{"formula": "CoFeNi(001) slab", "sg": "Pnma", "case": "t_film = 14.9 Å", "xc": "HISS", "calculated energy band gap [eV]": 0.00}
{"formula": "HfMnO₁₂S₃", "sg": "R3c", "xc": "HSE06 hybrid DFT", "calculated energy band gap [eV]": 5.53}
{"formula": "K2NiF4-type O₄Sr₂V(100) slab", "case": "t_film = 9.4 Å", "xc": "r²SCAN+rVV10", "calculated energy band gap [eV]": 0.00, "expt.": "O4Sr2V (I4/mmm): band gap 0.2 eV (film, optical conductivity)"}
{"formula": "ordered Sr₀.₅Ca₀.₅Hg₂", "sg": "Cm", "xc": "r2SCAN meta-GGA", "calculated energy band gap [eV]": 0.00}
{"formula": "CaIn₂O₆Ti", "sg": "R3", "xc": "HSE06 hybrid DFT", "calculated energy band gap [eV]": 4.31}
{"formula": "Cu₃O₁₄P₄Zn", "sg": "P2₁/c", "xc": "r2SCAN meta-GGA", "calculated energy band gap [eV]": 1.20}
{"formula": "CoCrSe₄", "sg": "C2/m", "xc": "HSE06 hybrid DFT", "calculated energy band gap [eV]": 0.00}
{"formula": "wurtzite zinc telluride", "sg": "P6₃mc", "xc": "DD-RSH-CAM", "calculated energy band gap [eV]": 2.48, "expt.": "ZnTe (P63mc): band gap 2.3 eV (nanostructure, micro-photoluminescence of single nanowires at room temperature)"}
{"formula": "SeSnTe", "sg": "P1", "xc": "HSE06+D3(BJ)", "calculated energy band gap [eV]": 0.60}
{"formula": "C20H12FeN8Pt", "sg": "P-1", "xc": "HSE06 hybrid DFT", "calculated energy band gap [eV]": 2.84}
{"formula": "BaMgO₆SrW", "sg": "F-43m", "xc": "HSE06 hybrid DFT", "calculated energy band gap [eV]": 4.33}
{"formula": "Cl₂N₃S₂V", "sg": "P-1", "xc": "HSE06 hybrid DFT", "calculated energy band gap [eV]": 1.57}
{"formula": "ordered Cd₀.₂₅Zn₀.₇₅S₀.₇₅Se₀.₂₅", "sg": "Cm", "xc": "rVV10", "calculated energy band gap [eV]": 1.30}
{"formula": "Br₂HPm", "sg": "R3m", "xc": "r²SCAN+rVV10", "remark": "4f levels left out", "calculated energy band gap [eV]": 4.05}
{"formula": "Se₄SnSr₂", "sg": "P2₁/m", "xc": "r²SCAN+rVV10", "calculated energy band gap [eV]": 1.73}
{"formula": "As₂CrHf", "sg": "P-3m1", "xc": "HSE06 hybrid DFT", "calculated energy band gap [eV]": 0.00}
{"formula": "Cu₂MnPt", "sg": "P4/mmm", "xc": "HISS", "calculated energy band gap [eV]": 0.00}
{"formula": "C₁₂H₉AuCl₃N₃", "sg": "P-1", "xc": "r²SCAN+rVV10", "calculated energy band gap [eV]": 1.60}
{"formula": "C₁₈H₁₀FeN₆Ni", "sg": "Pnnm", "xc": "HSE06 hybrid DFT", "calculated energy band gap [eV]": 3.29}
{"formula": "AgCl₆Na₂Pd", "sg": "P1", "xc": "HSE06 hybrid DFT", "calculated energy band gap [eV]": 0.94}
{"formula": "F₆Fr₂Zn", "sg": "Fm-3m", "xc": "HSE06 hybrid DFT", "calculated energy band gap [eV]": 2.08}
{"formula": "PbSnO₃ (lead metastannate)", "sg": "C2/m", "case": "-0.75% equibiaxial strain in (001)", "xc": "HSE06 hybrid DFT", "calculated energy band gap [eV]": 3.02, "expt.": "unstrained PbSnO3 (Fd-3m): band gap 2.8 eV (powder, UV-vis diffuse reflectance)"}
{"formula": "NaLiGe", "sg": "R-3m", "xc": "r²SCAN+rVV10", "calculated energy band gap [eV]": 0.00}
{"formula": "SrCd5Bi4", "sg": "P-3m1", "case": "+1% uniaxial strain along [11-20], other dimensions held", "xc": "SOGGA", "calculated energy band gap [eV]": 0.00}